compound  space group  case  theory  remark  result  observed
tetragonal Fe4CoCuNi2  P4/mmm, #123  superlattice period 1 + 1  DFT-PBE  -  density of states N(E) averaged over approximately EF ± 0.4 eV 0.961 states/eV per atom; spin polarization around the Fermi energy -48.66 %; maximum local spin moment 2.634 μ_B  -
CsCl-type nickel monoaluminide  -  -  DFT-PBEsol  -  density of states N(E) averaged over approximately EF ± 0.4 eV 0.435 states/eV per atom; VRH shear modulus G 82.22 GPa; Hill Young's modulus EH 213.0 GPa; elastic stiffness c11 227.4 GPa; elastic stiffness c12 146.4 GPa; elastic stiffness c44 131.6 GPa  shear modulus 70 GPa (single crystal, aggregate average of measured single-crystal constants), Young's modulus 183.1 GPa (ultrasonic pulse-echo), C11 212 GPa, C12 135.4 GPa (single crystal), C44 116.8 GPa (single crystal)
Si2CGe  P-4m2  -  DFT-PBE  -  density of states N(E) averaged over approximately EF ± 0.4 eV 0.193 states/eV per atom  -
rhombohedral Ca3La3Pb2  R-3m, #166  neutral Ca on the La site, supercell of 32 atoms  DFT-r2SCAN  -  density of states N(E) averaged over approximately EF ± 0.4 eV 0.740 states/eV per atom  -
cubic AgAu7  Fm-3m, #225  neutral Au vacancy (next to 2 Ag and 10 Au), supercell of 32 atoms  DFT-PBE  -  density of states N(E) averaged over approximately EF ± 0.4 eV 0.281 states/eV per atom  -
hexagonal Zr5Bi3As  P63/mcm, #193  neutral Zr vacancy (8-fold site), supercell of 36 atoms  DFT-PBE  -  density of states N(E) averaged over approximately EF ± 0.4 eV 0.597 states/eV per atom  -
hexagonal LiMg7  P-6m2, #187  -  revPBE  -  density of states N(E) averaged over approximately EF ± 0.4 eV 0.371 states/eV per atom  -
RhCo  P-6m2  under +2% of biaxial strain in the (0001) plane  DFT-r2SCAN  -  density of states N(E) averaged over approximately EF ± 0.4 eV 0.838 states/eV per atom; spin polarization around the Fermi energy -45.33 %; maximum local spin moment 2.193 μ_B  -
rhombohedral NbSi2C3  R3, #146  N on the C site (site 2 of 4), 1-in-12 replacement  DFT-PBE  -  density of states N(E) averaged over approximately EF ± 0.4 eV 0.297 states/eV per atom  -
cubic RuRh3  Pm-3m, #221  -  DFT-r2SCAN  -  density of states N(E) averaged over approximately EF ± 0.4 eV 1.217 states/eV per atom; mixing energy relative to Rh and Ru in the Fm-3m structure 9.797 meV per atom  -
orthorhombic TaInSeS  Pmc21, #26  superlattice period 2 + 2  AM05  -  density of states N(E) averaged over approximately EF ± 0.4 eV 0.374 states/eV per atom  -
alpha-Ta5Si3  I4/mcm  +2.4% biaxial strain in the (001) plane  WC  -  density of states N(E) averaged over approximately EF ± 0.4 eV 0.378 states/eV per atom  -
L12 AuCu3  Pm-3m  -  DFT-PBEsol  -  density of states N(E) averaged over approximately EF ± 0.4 eV 0.275 states/eV per atom; VRH shear modulus G 57.03 GPa; Hill Young's modulus EH 153.9 GPa; elastic stiffness c11 215.6 GPa; elastic stiffness c12 148.0 GPa; elastic stiffness c44 81.01 GPa  C11 187 GPa (L1_2, single crystal, 298 K), C12 138.3 GPa (single crystal), C44 66.3 GPa (single crystal); AuCu3 (fcc, Fm-3m): Young's modulus 114.74 GPa (polycrystal)
tetragonal PdAu2Ag2Sb  P-4m2, #115  Cd on the Ag site (next to 4 Au and 4 Pd), 25% Cd doping  DFT-PBEsol  -  density of states N(E) averaged over approximately EF ± 0.4 eV 0.424 states/eV per atom  -
tetragonal HfTi2VO8  P-4m2, #115  -  DFT-PBEsol  -  density of states N(E) averaged over approximately EF ± 0.4 eV 0.255 states/eV per atom; spin polarization around the Fermi energy 79.45 %; maximum local spin moment 0.862 μ_B  -
monoclinic Ag11CuSn4  Pm, #6  -  DFT-PBE  doubtful: the k-mesh, or the interpolation on it, may be too coarse  density of states N(E) averaged over approximately EF ± 0.4 eV 0.271 states/eV per atom  -
cubic rubidium  Im-3m, #229  -  DFT (LDA)  -  density of states N(E) averaged over approximately EF ± 0.4 eV 0.911 states/eV per atom  -
rhombohedral Nb2MoB6  R-3m, #166  -  DFT-r2SCAN  -  density of states N(E) averaged over approximately EF ± 0.4 eV 0.384 states/eV per atom; energy of mixing ΔE_mix (reference states: NbB2 and MoB2, both in space group P6/mmm) 2.669 meV per atom  -
orthorhombic platinum silicide  Pnma, #62  -  DFT-PBE  -  density of states N(E) averaged over approximately EF ± 0.4 eV 0.246 states/eV per atom  -
pyrite-type rhodium disulfide  -  -  DFT-PBE  -  density of states N(E) averaged over approximately EF ± 0.4 eV 0.702 states/eV per atom  -
TaWSi4  Cmmm  neutral Si vacancy (next to 5 Si, 3 Ta and 2 W), 36-atom cell  DFT-r2SCAN  -  density of states N(E) averaged over approximately EF ± 0.4 eV 0.318 states/eV per atom  -
Nb6InSn  Pm-3  -  rev-vdW-DF2  -  density of states N(E) averaged over approximately EF ± 0.4 eV 1.283 states/eV per atom  -
AgRh  P4/mmm  -  DFT-PBEsol  -  density of states N(E) averaged over approximately EF ± 0.4 eV 1.292 states/eV per atom; spin polarization around the Fermi energy -21.55 %; maximum local spin moment 0.569 μ_B  -
cubic metallic lithium  Im-3m, #229  -  DFT-PBEsol  -  density of states N(E) averaged over approximately EF ± 0.4 eV 0.496 states/eV per atom; VRH shear modulus G 4.20 GPa; Hill Young's modulus EH 11.45 GPa; elastic stiffness c11 14.77 GPa; elastic stiffness c12 13.53 GPa; elastic stiffness c44 11.21 GPa  shear modulus 4.24 GPa, Young's modulus 11.7 GPa (bcc), C11 13.5 GPa (bcc, 298 K), C12 11.3 GPa (single crystal, 298 K), C44 8.8 GPa (300 K)